Simulation summary

Compound & Space group & Case & lab value & Functional & Remark & Result \\
\hline
cubic CrMo & No. 221 & - & - & DFT-r2SCAN & - & site-projected magnetic moment of Mo -0.51 μB; site-projected magnetic moment of Cr 0.82 μB \\
tetragonal ordered Mg$_{0.5}$Cd$_{0.5}$S & No. 123 & - & - & DFT-r2SCAN & - & mass per unit volume 4.355 g/cm³; mean nearest-neighbor separation 2.674 Å; cell length a 3.782 Å; c-axis length 5.355 Å; mean bond length between the S site and its 6 nearest neighbours 2.675 Å \\
pseudobrookite TiFe$_2$O$_5$ & - & - & - & r2SCAN+U & without scattering by spins & r2SCAN+U phonon thermal conductivity in the a direction at 300 K from Boltzmann transport theory 9.00 W/m-K; lattice thermal conductivity along the b axis at 300 K (BTE, r2SCAN+U) 8.12 W/m-K; orientation-averaged κ$_{ph}$ at 300 K with all elements monoisotopic (Boltzmann transport, r2SCAN with a Hubbard U correction) 9.45 W/m-K \\
rhombohedral TaCoNi$_2$O$_6$ & No. 146 & - & - & DFT-r2SCAN & - & spin polarization P close to the Fermi level -96.63 %; largest on-site spin moment 2.880 μB \\
Zr3NbPd2 & P4/mmm & - & - & DFT-r2SCAN & - & net spin moment 0.07 μB per atom \\
hexagonal La2O3 & P-3m1 & +2.4% shear strain between [0001] and [11-20] & La2O3 (C-form, Ia-3): optical gap 5.6 eV (film, onset of strong absorption, UV absorption edge) & DFT-HSE06 & - & calculated smallest direct gap 5.402 eV \\
HfO2 & Pca21 & La on Hf's site next to Si on Hf's site & - & PBE0 & the host may rearrange around La_Hf–Si_Hf(+1) & trap level E$_t$ − E$_v$ (+/0) 0.97 eV \\
delafossite ScCuO2 & R-3m & - & - & DFT (LDA) & - & lowest optical phonon frequency at Γ (imaginary shown as negative) 136.4 cm-1 \\
hexagonal In$_5$Zn & No. 187 & - & - & DFT-r2SCAN & - & ε″ (interband, 0.5 eV) 265; ε″ (interband, 0.75 eV) 94; ε″ (interband, 1 eV) 46; ε″ (interband, 1.25 eV) 45; ε″ (interband, 1.5 eV) 28; ε″ (interband, 2 eV) 10 \\
tetragonal Pt$_4$La$_2$Ge$_3$P & No. 115 & - & - & DFT-r2SCAN & - & 5d-projected local density of states at the Fermi level per eV per lanthanum atom 0.75; 4f-projected local density of states at the Fermi level per eV per lanthanum atom 0.12; 5d-projected local density of states at the Fermi level per eV per platinum atom 0.38; 4s-projected local density of states at the Fermi level per eV per germanium atom 0.070; 4p-projected local density of states at the Fermi level per eV per germanium atom 0.45; 3p-projected local density of states at the Fermi level per eV per phosphorus atom 0.29 \\
hexagonal ordered LaNiGe$_{0.5}$Si$_{0.5}$(10$\bar{1}$0) surface & No. 187 & terminated by a half-occupied layer of La over NiGe & - & DFT-r2SCAN & - & work function φ 2.37 eV \\
In5S5Br & Pmn21 & - & - & DFT-r2SCAN & - & maximum longitudinal piezoelectric modulus e 0.29 C/m2; highest longitudinal piezoelectric charge constant d 6.6 pC/N; largest shear piezoelectric strain coefficient 6.1 pC/N; absolute hydrostatic piezoelectric constant d$_h$ 7.6 pC/N; maximum longitudinal piezoelectric voltage coefficient 39.2 mV m/N; maximum thickness-mode electromechanical coupling coefficient k_t² 1.3 % \\
orthorhombic Bi$_3$LaO$_4$Cl$_4$ & No. 38 & - & - & DFT-r2SCAN & - & conduction-band effective mass 0.37 m₀ \\
orthorhombic Au$_3$Y$_2$Si & No. 69 & - & - & DFT-r2SCAN & - & density of states at the Fermi energy 0.58 per eV per atom \\
monoclinic In$_5$Rh$_2$Y$_4$ & No. 10 & - & - & DFT-r2SCAN & - & 4d-projected local density of states at the Fermi level per eV per yttrium atom 0.62; 4d-projected local density of states at the Fermi level per eV per rhodium atom 0.29; 5s-projected local density of states at the Fermi level per eV per indium atom 0.046; 5p-projected local density of states at the Fermi level per eV per indium atom 0.43 \\
rock-salt PbTe & No. 225 & under uniaxial strain of +3.6% in the [111] direction & unstrained PbTe (rock salt, Fm-3m): band gap 0.19 eV (4 K, earlier experiment) & DD-RSH-CAM & - & calculated bandgap 0.73 eV \\
Ba4Si2Te5Se3 & P1 & - & - & DFT-r2SCAN & signs depend on the cell's orientation & nonlinear optical coefficient d$_{12}$ 2.42 pm/V; nonlinear optical coefficient d$_{14}$ -1.18 pm/V; nonlinear optical coefficient d$_{32}$ 1.08 pm/V; nonlinear optical coefficient d$_{31}$ -0.24 pm/V \\
monoclinic GaNiY$_2$ & No. 11 & - & - & DFT-r2SCAN & - & formation energy -0.54 eV/atom \\
melt-quenched amorphous zirconium-tantalum-calcium-titanium (30 at.% Zr, 28 at.% Ta, 27 at.% Ca and 15 at.% Ti) & - & - & - & DFT-r2SCAN & a learned potential made the glass & mass density ρ$_m$ 6.208 g/cm³; average CN 12.15; bond length (mean) 3.267 Å; energy of formation ΔE$_f$ 0.279 eV/atom \\
Ba(ClO4)2·3H2O & P63/m & holes & - & r2SCAN+SOC & The holes are so heavy that they may hop rather than move in bands, which the calculation assumes & max. power factor/τ (T = 300 K) 10 ×10¹⁰ W/(m K² s); max. power factor/τ (T = 600 K) 9.0 ×10¹⁰ W/(m K² s) \\
cubic Al$_2$Ca$_3$Ge$_3$O$_{12}$ & No. 230 & - & density 4.37 g/cm³ (garnet, powder, buoyancy in n-octane) & DFT-r2SCAN & - & energy above the convex hull 0.0 meV per atom; E$_{coh}$ 5.74 eV/atom; mass per unit volume 4.36 g/cm³ \\
rhombohedral Sn$_4$Pt$_2$Ru & No. 166 & - & - & DFT-r2SCAN & - & 5p orbital population per Sn atom (occupied states) 2.4; centroid of the occupied Sn 5p PDOS (E$_F$ = 0) -3.65 eV \\
LaSc2Co & P4/mmm & - & - & DFT-r2SCAN & - & net spin moment 0.07 μB per atom \\
monoclinic TiCoF$_6$ & No. 12 & - & - & DFT-HSE06 & - & calculated minimum direct band gap 3.92 eV \\
CaAl2Ge2O8 & P-3 & - & - & DFT-r2SCAN & - & calculated bandgap 4.50 eV \\
Ca3V2O8 & C2/m & Te substituting for Ca (site 2 of 2), 1 in 12 & - & DFT-HSE06 & - & cell length a 10.09 Å; b lattice parameter 5.572 Å; c-axis length 6.737 Å; average distance from the impurity site to the 6 nearest atoms 2.721 Å; volumetric strain based on volume per atom 2.101 % \\
orthorhombic RuYB$_2$ & No. 62 & - & - & DFT-r2SCAN & - & rigidity modulus 115 GPa; Young's modulus (Y) 288 GPa; Poisson's coefficient ν 0.25; mass per unit volume 7.06 g/cm³; bulk modulus B 191 GPa; universal anisotropy index A^U 0.16 \\
tetragonal PdRh$_2$Nb$_3$ & No. 123 & - & - & DFT-r2SCAN & - & V$_{zz}$(Rh) 2.76 ×10²¹ V/m²; asymmetry parameter of the electric field gradient at Rh 0.00; V$_{zz}$(Pd) -1.41 ×10²¹ V/m²; asymmetry parameter of the electric field gradient at Pd 0.00; magnitude of the Pd quadrupole coupling constant 22.5 MHz; position of the highest-frequency peak in the palladium NQR spectrum 6.76 MHz \\
trigonal AuTi$_3$CN & No. 164 & - & - & DFT-r2SCAN & - & V$_{zz}$(C) 0.31 ×10²¹ V/m²; asymmetry parameter of the electric field gradient at C 0.00; V$_{zz}$(N) -0.02 ×10²¹ V/m² \\
rhombohedral BiKTe$_2$ & No. 166 & - & - & r2SCAN+rVV10 & - & energy above the convex hull 0.0 meV per atom; E$_{coh}$ 2.85 eV/atom; mass per unit volume 5.75 g/cm³; DFT+SOC formation energy -0.665 eV/atom \\
tetragonal Au$_4$Cu$_5$Pd & No. 123 & - & - & DFT-r2SCAN & - & V$_{zz}$(Pd) 3.37 ×10²¹ V/m²; asymmetry parameter of the electric field gradient at Pd 0.00; magnitude of the Pd quadrupole coupling constant 53.8 MHz; position of the highest-frequency peak in the palladium NQR spectrum 16.1 MHz \\
orthorhombic Co$_2$P & - & - & - & DFT-r2SCAN & - & ε″ (interband, 3 eV) 17; ε″ (interband, 5 eV) 8.1 \\